How well do first-principles methods describe B2 AuZn (Pm-3m)?

### C12
| source | value | notes |
|---|---|---|
| lab | 126.3 GPa | single crystal, ultrasonic pulse echo |
| lab | 133.9 GPa | single crystal, experiment |
| r2SCAN | 132.4 GPa | calculated |
| PBE+D3(BJ) | 135.8 GPa | calculated |
| PBEsol | 139.9 GPa | calculated |
| MACE-MPA-0 (machine-learned potential) | 118.2 GPa | calculated |
| PBE | 115.8 GPa | calculated |
| PET-OMAD-S (machine-learned potential) | 127.6 GPa | calculated |
| CHGNet 0.3.0 (machine-learned potential) | 102 GPa | calculated |
| LDA | 155.6 GPa | calculated |
| RPBE | 99.25 GPa | calculated |
| rVV10 | 108.2 GPa | calculated |
| PET-MAD-S 1.6 (machine-learned potential) | 97.73 GPa | calculated |
| SevenNet-0 (machine-learned potential) | 112.1 GPa | calculated |
| WC | 137.4 GPa | calculated |
| PET-OMat-S (machine-learned potential) | 106.5 GPa | calculated |

### C44
| source | value | notes |
|---|---|---|
| lab | 66.6 GPa | single crystal, 0 K, resonant ultrasound spectroscopy |
| PBE | 46.88 GPa | calculated |
| PET-OMAD-S (machine-learned potential) | 51.18 GPa | calculated |
| BLYP | 18.27 GPa | calculated |
| PET-MAD-S 1.6 (machine-learned potential) | 48.07 GPa | calculated |
| SevenNet-l3i5 (machine-learned potential) | 9.25 GPa | calculated |
| PET-OMat-S (machine-learned potential) | 42.69 GPa | calculated |
| PBE+D3(BJ) | 59.67 GPa | calculated |
| LDA | 59.54 GPa | calculated |
| PBEsol | 57.89 GPa | calculated |
| WC | 54.98 GPa | calculated |
| SevenNet-0 (machine-learned potential) | 5.67 GPa | calculated |
| CHGNet 0.3.0 (machine-learned potential) | 9.58 GPa | calculated |
| r2SCAN | 51.87 GPa | calculated |
| MACE-MPA-0 (machine-learned potential) | 41.15 GPa | calculated |

### Heat capacity at 300 K
| source | value | notes |
|---|---|---|
| lab | 52.6 J/(mol K) | heat capacity, 298 K |
| PBEsol, quasi-harmonic to first order, at constant pressure | 52.8 J/(K mol AuZn) | calculated |
| PET-OMAD-S (machine-learned potential) | 52.08 J/(K mol AuZn) | calculated |
| PBEsol | 52.22 J/(K mol AuZn) | calculated |
| PBEsol, quasi-harmonic to first order, at constant pressure, with the electrons' part, if any | 52.8 J/(K mol AuZn) | calculated |